{"formula": "monoclinic C12H8CoN4", "sg": "C2/c, monoclinic", "xc": "r2SCAN+rVV10", "bulk elastic modulus [GPa]": 21}
{"formula": "CuIn7Se10", "sg": "P1", "xc": "DFT (r2SCAN)", "bulk elastic modulus [GPa]": 22}
{"formula": "tetragonal RuPb2", "sg": "P4_2/mnm, tetragonal", "xc": "PET-MAD-S 1.6 (machine-learned potential)", "bulk elastic modulus [GPa]": 76}
{"formula": "CuNi4InSe8", "sg": "F-43m", "xc": "DFT (r2SCAN)", "bulk elastic modulus [GPa]": 81}
{"formula": "monoclinic Sr3CuIrO6", "sg": "C2/c, monoclinic", "xc": "DFT (r2SCAN)", "bulk elastic modulus [GPa]": 111}
{"formula": "cubic HfZr3N", "sg": "Pm-3m, cubic", "xc": "DFT (r2SCAN)", "bulk elastic modulus [GPa]": 142}
{"formula": "Na4CoO4", "sg": "P-1", "xc": "r2SCAN+U", "bulk elastic modulus [GPa]": 58}
{"formula": "monoclinic TiTa2VC4", "sg": "P2/m, monoclinic", "xc": "DFT (r2SCAN)", "bulk elastic modulus [GPa]": 285}
{"formula": "tetragonal Mg30ZnCrO32", "sg": "P4/mmm, tetragonal", "xc": "r2SCAN+U", "bulk elastic modulus [GPa]": 167}
{"formula": "SrMgO2", "sg": "P3121", "xc": "DFT (r2SCAN)", "bulk elastic modulus [GPa]": 95}
{"formula": "tetragonal Li2PtIn8", "sg": "P4/mmm, tetragonal", "xc": "DFT (r2SCAN)", "bulk elastic modulus [GPa]": 51}
{"formula": "cubic AuCr2Te4", "sg": "Fd-3m, cubic", "xc": "r2SCAN+rVV10", "bulk elastic modulus [GPa]": 66}
{"formula": "orthorhombic Mg2CoRhAs2", "sg": "Ibam, orthorhombic", "xc": "DFT (r2SCAN)", "bulk elastic modulus [GPa]": 101}
{"formula": "monoclinic In3BN2SbP", "sg": "Cm, monoclinic", "xc": "PET-OMAD-S (machine-learned potential)", "bulk elastic modulus [GPa]": 87}
{"formula": "chalcopyrite BeSnP2", "xc": "DFT (r2SCAN)", "bulk elastic modulus [GPa]": 79}
{"formula": "monoclinic YCoC2", "sg": "Cc, monoclinic", "xc": "DFT (r2SCAN)", "bulk elastic modulus [GPa]": 183}
{"formula": "Ti6PdSn", "sg": "P-3", "xc": "PET-OMat-S (machine-learned potential)", "bulk elastic modulus [GPa]": 121}
{"formula": "cubic LiTiRhSn", "sg": "F-43m, cubic", "xc": "DFT (r2SCAN)", "bulk elastic modulus [GPa]": 139}
{"formula": "rhombohedral ordered Ag3AuTe1.5S0.5", "sg": "R32, rhombohedral", "xc": "r2SCAN+rVV10", "bulk elastic modulus [GPa]": 58}
{"formula": "monoclinic Ag2Mg2TeO6", "sg": "C2/m, monoclinic", "xc": "DFT (r2SCAN)", "bulk elastic modulus [GPa]": 84}
{"formula": "orthorhombic NdAuAs2", "sg": "Pnma, orthorhombic", "xc": "DFT (r2SCAN)", "bulk elastic modulus [GPa]": 73}
{"formula": "NaAgF2", "sg": "P21/m", "xc": "DFT (PBEsol)", "bulk elastic modulus [GPa]": 63}
{"formula": "trigonal Ti3TaZn2C2", "sg": "P3m1, trigonal", "xc": "DFT (r2SCAN)", "bulk elastic modulus [GPa]": 144}
{"formula": "hexagonal manganese monogermanide", "sg": "P6/mmm, hexagonal", "xc": "DFT (r2SCAN)", "bulk elastic modulus [GPa]": 128, "measured": "MnGe (cubic B20, P213): bulk modulus = 106 GPa (powder, neutron diffraction under pressure)"}